AgRbCsP (P2₁/m) | rSCAN (remark: doubtful: it includes the strain energy of another functional's geometry) | E_f: -0.37 eV per atom
tetragonal bismuth oxide iodide | r2SCAN+rVV10 | E_f: -1.10 eV per atom
AgPd₈Y₃ (R3m) | r2SCAN meta-GGA | E_f: -0.72 eV per atom
KBC₃F₅ (P2₁/c) | r2SCAN meta-GGA | E_f: -1.85 eV per atom
WCrFeO₆ (P4₂nm) | r2SCAN+U | E_f: -2.11 eV per atom
SiSe2 (P-3m1) | HSE06+D3 | E_f: -0.44 eV per atom [expt.: SiSe2 (Ibam): formation enthalpy -180 kJ/mol (298 K, thermochemical tables)]
RbTi₂P₃O₁₂ (R3̄c) | r2SCAN+rVV10 | E_f: -2.83 eV per atom
In₂Ir₂B (Immm) | PET-MAD-S 1.6 (machine-learned potential) | E_f: -0.35 eV per atom